InN (space group F-43m), +0.8% biaxial strain in the (001) plane by vdW-DF2 (remark: without LO-TO splitting) -> highest phonon wavenumber at q = 0 (without LO–TO splitting) 405 cm-1; vs expt.: InN (F-43m): highest zone-centre phonon 457 cm⁻¹ (film, Raman scattering)
PdPt2Bi2 (space group R-3m), -2% biaxial strain in the (0001) plane by r2SCAN (remark: without LO-TO splitting) -> highest phonon wavenumber at q = 0 (without LO–TO splitting) 150 cm-1
tetragonal AgCoTi4 (space group P4/mmm, no. 123) by SevenNet-l3i5 (machine-learned potential) (remark: without LO-TO splitting) -> highest phonon wavenumber at q = 0 (without LO–TO splitting) 269 cm-1
rhombohedral C3Li2N6Si (space group R-3c, no. 167) by r2SCANh (remark: without LO-TO splitting) -> highest phonon wavenumber at q = 0 (without LO–TO splitting) 2346 cm-1
tetragonal Hg4S2SeTe (space group I-42m, no. 121) by MACE-MPA-0 (machine-learned potential) (remark: without LO-TO splitting) -> highest phonon wavenumber at q = 0 (without LO–TO splitting) 220 cm-1
HfTa3C4 (space group Cmmm) by HSE06 (remark: without LO-TO splitting) -> highest phonon wavenumber at q = 0 (without LO–TO splitting) 732 cm-1
tetragonal AgIn2Pt (space group P4/mmm, no. 123) by WC (remark: doubtful: it relaxed to a cell whose proportions differ from the given one's by over 8%; without LO-TO splitting) -> highest phonon wavenumber at q = 0 (without LO–TO splitting) 180 cm-1
rhombohedral AsBi3Se6 (space group R3m, no. 160), +2% biaxial strain in (0001), no Poisson relaxation by SevenNet-0+D3(BJ) (machine-learned potential) (remark: without LO-TO splitting) -> highest phonon wavenumber at q = 0 (without LO–TO splitting) 173 cm-1
tetragonal Cu2HgSe4Si (space group I-42m, no. 121) by rev-vdW-DF2 (remark: without LO-TO splitting) -> highest phonon wavenumber at q = 0 (without LO–TO splitting) 379 cm-1
triclinic LiMoS2 (space group P-1, no. 2) by r2SCAN (remark: without LO-TO splitting) -> highest phonon wavenumber at q = 0 (without LO–TO splitting) 425 cm-1
α-rhombohedral B, uniaxial [11-20] strain of +2.25%, laterally clamped by PBEsol (remark: without LO-TO splitting) -> highest phonon wavenumber at q = 0 (without LO–TO splitting) 1163 cm-1
VSnPtSe6 (space group Cm) by r2SCAN+D3(BJ) (remark: without LO-TO splitting) -> highest phonon wavenumber at q = 0 (without LO–TO splitting) 245 cm-1
half-Heusler BiRhZr, biaxial ε_∥ = +1%, (001) plane by PBEsol (remark: without LO-TO splitting) -> highest phonon wavenumber at q = 0 (without LO–TO splitting) 193 cm-1
ScZrRuFe (space group F-43m), -1.5% biaxial strain in the (001) plane by PET-OMat-S (machine-learned potential) (remark: without LO-TO splitting) -> highest phonon wavenumber at q = 0 (without LO–TO splitting) 269 cm-1
B11 AuTi, +0.8% strain applied along the [001] axis by PET-OMat-S (machine-learned potential) (remark: without LO-TO splitting) -> highest phonon wavenumber at q = 0 (without LO–TO splitting) 275 cm-1
rhombohedral B2H8KRb (space group R-3m, no. 166) by r2SCAN (remark: without LO-TO splitting) -> highest phonon wavenumber at q = 0 (without LO–TO splitting) 2396 cm-1